| compound | space group | case | theory | remark | result | experiment |
|---|---|---|---|---|---|---|
| crystalline Ir3W on amorphous Al2O3 with 7 O/nm² between them | - | - | r2SCAN with HSE06 band edges | a learned potential made the glass; doubtful | p-type SBH 2.30 eV | - |
| Y2In3SnTe6 | #12 | - | r2SCAN+rVV10 | - | worst-axis resistivity scaling figure of merit ρ_0 × λ 74.1 ×10⁻¹⁶ Ω m² | - |
| rutile GeO2 | - | (H_i–H_i) defect complex | hybrid DFT (HSE06) | - | binding energy for H_i (q = +1) + H_i (q = +1) → (H_i–H_i) (q = +2) (positive means attraction) -0.26 eV | - |
| NaHg2AcF8 | #10 | - | hybrid DFT (HSE06) | - | theoretical lowest direct bandgap 4.37 eV; theoretical SOC-corrected band gap 4.06 eV; theoretical minimum direct band gap with spin-orbit coupling 4.24 eV | - |
| Na2ReO3 | #193 | - | r2SCAN shifted to the HSE06 gap | - | theoretical absorption onset relative to the band gap 0.41 eV; threshold energy for direct absorption of 10 per micrometer 3.40 eV; direct-transition absorption coefficient α(589 nm) 0.00 per μm; theoretical maximum power conversion efficiency of a 0.5 μm thick solar cell from direct absorption 1.9 % | - |
| Pd4B | #15 | - | DFT (r2SCAN) | - | single-crystal elastic constant C44 40.7 GPa; single-crystal elastic constant C55 37.2 GPa; single-crystal elastic constant C66 35.2 GPa; single-crystal elastic constant C15 -0.8 GPa; single-crystal elastic constant C25 -5.8 GPa; single-crystal elastic constant C35 -9.4 GPa | - |
| amorphous Te33.33O66.67 | - | Si_Te, average over sites | DFT (r2SCAN) | the same calculation in HSE06 failed its lab check; a learned potential made the glass | E(+1/0) - E_VBM 0.25 eV; acceptor ionization energy (0/−1) 2.40 eV; E(−1/−2) - E_VBM 1.65 eV; E(0/−2) - E_VBM 2.02 eV | - |
| Ag7PSe6 | #198 | - | DFT (r2SCAN) | - | average volume per atom 22.7 A^3/atom | volume = 22.32 Å³/atom (293 K, diffraction) |
| WMoSe4 | #35 | N_Se, on the 4e position, fractional coordinates 0, 0.38, 0.83 | r2SCAN+rVV10 with HSE06 band edges | - | number of unpaired electrons in the 0 charge state 1; number of unpaired electrons in the -1 charge state 0.00 | - |
| HfZrCu2Ge4 | #99 | - | DFT (r2SCAN) | - | color coordinate L* 79; a* coordinate in CIELAB color space -3; CIELAB b* 6; CIE 1976 a,b chroma 6 | - |
| La3BSe6 | #36 | - | r2SCAN+rVV10 | - | mean Bader charge on lanthanum atoms 1.85 e; mean Bader charge on boron atoms 0.83 e; mean Bader charge on selenium atoms -1.06 e | - |
| CdHg2Zn3S6 | #156 | - | Stillinger-Weber (force field) | - | softest optical mode frequency at q = 0 (negative if unstable) 34.87 cm-1 | - |
| LaMg2NbN4 | Pmn21 | Ti on Nb's site | r2SCAN with HSE06 band edges | - | number of unpaired electrons in the +3 charge state 0.00; number of unpaired electrons in the +2 charge state 1; number of unpaired electrons in the 0 charge state 1; number of unpaired electrons in the -1 charge state 0.00 | - |
| AgInOS | #14 | - | GW (G₀W₀@r2SCAN) | - | theoretical minimum direct energy gap 1.256 eV; median energy of optical transitions 5.787 eV | - |
| RbLu(SO4)2 | #13 | at a temperature of 600 K | DFT (r2SCAN) | - | median heat-carrier speed 2.1 km s⁻¹ | - |
| NaBa3TaS6 | R-3c | - | r2SCAN+rVV10 | - | zz component of the Na electric-field-gradient tensor in its principal axis system -0.80 ×10²¹ V/m²; η_Q(Na) 0.00; abs(C_Q) for Na 2.01 MHz; highest ν_NQR(Na) 1.01 MHz; zz component of the Ba electric-field-gradient tensor in its principal axis system -7.38 ×10²¹ V/m²; η_Q(Ba) 0.52 | - |